Simulation summary

Crystal & Symmetry & Case & Functional & Remark & Result & observed \\
\hline
HoCoIn$_5$ & P4/mmm, tetragonal & - & r²SCAN & - & shear modulus μ 40.7 GPa; Young's modulus E 104 GPa; Poisson's ratio 0.28; ρ 8.69 g cm⁻³; bulk modulus (K) 78.3 GPa; universal anisotropy index A^U 0.07 & - \\
ZnC$_4$N$_6$ & Pnma, orthorhombic & - & r2SCAN+rVV10 & - & m$_e$* 1.70 m₀ & - \\
K2TeF6 & P42/mnm & - & r2SCAN shifted to the HSE06 gap & - & direct absorption onset at α = 1 μm⁻¹ 5.52 eV; calculated energy difference ΔE (absorption onset minus band gap) 0.01 eV; direct absorption onset at α = 10 μm⁻¹ 5.52 eV; optical absorption coefficient for vertical transitions at a wavelength of 589 nm 0.00 per μm; theoretical maximum power conversion efficiency of a 0.5 μm thick solar cell from direct absorption 0.0 % & - \\
InP$_3$O$_9$ & Cc, monoclinic & CB electrons & HSE06 + spin-orbit coupling & - & maximum PF/τ at room temperature 3.1 ×10¹⁰ W/(m K² s); maximum PF/τ at 600 K 8.6 ×10¹⁰ W/(m K² s); maximum PF/τ at 900 K 15 ×10¹⁰ W/(m K² s) & - \\
WOCl4 & I4 & electrons & r2SCAN + spin-orbit coupling & - & thermoelectric power at 900 K and a carrier density of 1e+18 cm⁻³ -763 μV K⁻¹; thermoelectric power at 900 K and a carrier density of 1e+19 cm⁻³ -565 μV K⁻¹; thermoelectric power at 900 K and a carrier density of 1e+20 cm⁻³ -367 μV K⁻¹; thermoelectric power at 900 K and a carrier density of 1e+21 cm⁻³ -173 μV K⁻¹ & - \\
BaAl$_2$O$_4$ & Ama2, orthorhombic & (001) in-plane biaxial strain of +2% & r²SCAN & - & total (electronic + ionic) dielectric constant 11.6 & - \\
W2Fe2GaSb & I-42d & (211) surface, no spin & r2SCAN+rVV10 & may be polar & specific surface energy 2.89 J/m^2 & - \\
YSi$_3$N$_5$ & P2$_1$2$_1$2$_1$, orthorhombic & CB electrons & r2SCAN + spin-orbit coupling & - & thermoelectric power at 900 K and a carrier density of 1e+18 cm⁻³ -817 μV K⁻¹; thermoelectric power at 900 K and a carrier density of 1e+19 cm⁻³ -619 μV K⁻¹; thermoelectric power at 900 K and a carrier density of 1e+20 cm⁻³ -420 μV K⁻¹; thermoelectric power at 900 K and a carrier density of 1e+21 cm⁻³ -222 μV K⁻¹ & - \\
WC-type MoP(10$\bar{1}$1)/chalcopyrite AgGaTe$_2$(110) interface & - & - & r2SCAN+rVV10 & - & shortest nearest-neighbor distance across the interface 2.52 Å; interface dipole Δ -0.52 eV & - \\
TiW & P2$_1$/m, monoclinic & - & r²SCAN & - & frequency of the highest phonon mode 285 cm^-1; phonon band centre 172 cm^-1; first-moment Debye temperature 330 K; width of the largest phonon bandgap 0 cm^-1; energy of zero-point lattice vibrations 32.0 meV/atom; heat capacity per unit mass at constant volume and 298 K 0.202 kJ/(kg K) & - \\
SrLaRh$_2$Ga$_4$ & Amm2, orthorhombic & - & r²SCAN & - & bandwidth of hyperbolic dispersion 0.00 eV; average interband ε₂ between 800 and 2500 nm 36 & - \\
C$_{36}$H$_{36}$N$_2$Si$_2$ & P$\bar{1}$, triclinic & - & r2SCAN+rVV10 & - & N 2p orbital occupancy per atom 3.7; centroid of the occupied N 2p PDOS (E$_{VBM}$ = 0) -6.15 eV; H 1s orbital occupancy per atom 0.6; centroid of the occupied H 1s PDOS (E$_{VBM}$ = 0) -5.76 eV; Si 3p orbital occupancy per atom 1.6; centroid of the occupied Si 3p PDOS (E$_{VBM}$ = 0) -3.98 eV & - \\
CaP$_{15}$ & P$\bar{1}$, triclinic & - & r2SCAN+rVV10 & - & E$_{exfol}$ 25.3 meV Å⁻²; energy per atom required to isolate a layer from the bulk 47 meV/atom; N(E$_F$) of the monolayer 0.33 per eV per atom; work function of the layer 4.12 eV; monolayer thickness between outermost atomic centers 9.71 Å & - \\
MoPO5 & C2/c & at 2 GPa & r²SCAN & - & volume 11.9 Å³/atom & MoPO5 (Cc) at ambient pressure: volume 12.23 Å³/atom (300 K, diffraction) \\
Rb$_2$K$_2$OBr$_2$ & I4/mmm, tetragonal & - & r²SCAN & doubtful & m$_h$* (harmonic average over directions) 1.666 m₀ & - \\
CaAg & Pm-3m & - & r²SCAN & - & reflectivity for light of wavelength 450 nm 51 %; reflectivity for light of wavelength 550 nm 68 %; reflectivity for light of wavelength 633 nm 70 %; reflectivity for light of wavelength 650 nm 68 % & - \\
MnFe$_4$Te$_4$ & C2, monoclinic & - & r²SCAN & - & ρ 7.00 g cm⁻³; energy of cohesion 3.53 eV/atom; density of states at the Fermi level 0.104 per eV per atom & - \\
NbNiPt & Pma2, orthorhombic & - & PBEsol+DMFT & - & maximum long-time d-shell magnetic moment in the paramagnetic phase 0.297 μB; maximum equal-time d-shell moment 1.784 μB; quasiparticle mass renormalisation 1.290 & - \\
B2 IrAl & Pm-3m & - & r2SCAN, with independent particles & - & k (film, λ = 193 nm) 1.13; 193 nm refractive index (RI) of the film 2.41; thickness giving an optical density (OD) of 3 at a wavelength of 193 nm 91 nm & - \\
WMoS$_4$ & Cmm2, orthorhombic & point defect W$_{Mo}$, optimal growth conditions for forming the defect & r2SCAN+rVV10 with HSE06 band edges & - & defect formation energy at the valence band maximum (q = 0) 0.04 eV & - \\
CsNa$_2$As & Fm$\bar{3}$m, cubic & - & SOGGA & doubtful & total (electronic + ionic) dielectric constant 31.9 & - \\
TlSrPSe$_4$ & P2$_1$/m, monoclinic & - & r2SCAN+rVV10 & - & calculated minimum direct band gap 1.66 eV; calculated E$_g$ (with SOC) 1.58 eV & - \\
HfTi$_2$N$_2$ & Immm, orthorhombic & - & GGA-PBEsol & - & Debye temperature from elastic constants 593.1 K & - \\
Fe$_2$Pd$_8$Te & C2/m, monoclinic & - & r²SCAN & - & ρλ figure of merit along the worst transport axis 18.7 ×10⁻¹⁶ Ω m²; transport spin polarization P$_t$ 44 % & - \\
ScCo on a CdS(10$\bar{1}$0) substrate & - & - & r2SCAN with HSE06 band edges & this method failed its lab check & n-type Schottky barrier height -0.03 eV; p-type Schottky barrier height 2.19 eV & - \\
Ga4B6O15 & R3 & - & r²SCAN & - & electron density-of-states effective mass 0.53 m₀; effective conduction band density of states (300 K) 9.7e+18 cm^-3; splitting between the lowest and second-lowest conduction bands 1.50 eV; effective mass of a hole (m*$_h$) 3.7 m₀; hole density-of-states effective mass 5.6 m₀; VB effective density of states at room temperature 3.4e+20 cm^-3 & - \\
Rb2Np2PuTe6 & C2/m & - & r2SCAN+rVV10 & - & net spin moment 1.09 μB/atom & - \\
LaEuCoH$_6$ & F$\bar{4}$3m, cubic & - & r²SCAN & - & D(E$_F$) 0.016 per eV per atom & - \\
BaCdSbI & R-3m & - & r2SCAN + spin-orbit coupling & - & valence-band spin splitting 0.00 meV; VB spin-splitting coefficient α 0.00 eV Å; SOC-induced conduction-band spin splitting 0.00 meV; spin-splitting strength α in the conduction band 0.00 eV Å & - \\
BaCu$_2$O$_4$ & Cmmm, orthorhombic & - & r2SCAN+U & - & volume 15.7 Å³/atom & - \\
Na$_2$GaCrO$_4$ & P2/m, monoclinic & - & HSE & - & calculated E$_g$ 4.89 eV & - \\
TiMnCo$_4$ & F$\bar{4}$3m, cubic & - & r²SCAN & - & d ln M/d ln V 0.89; bulk modulus (K) 171 GPa & - \\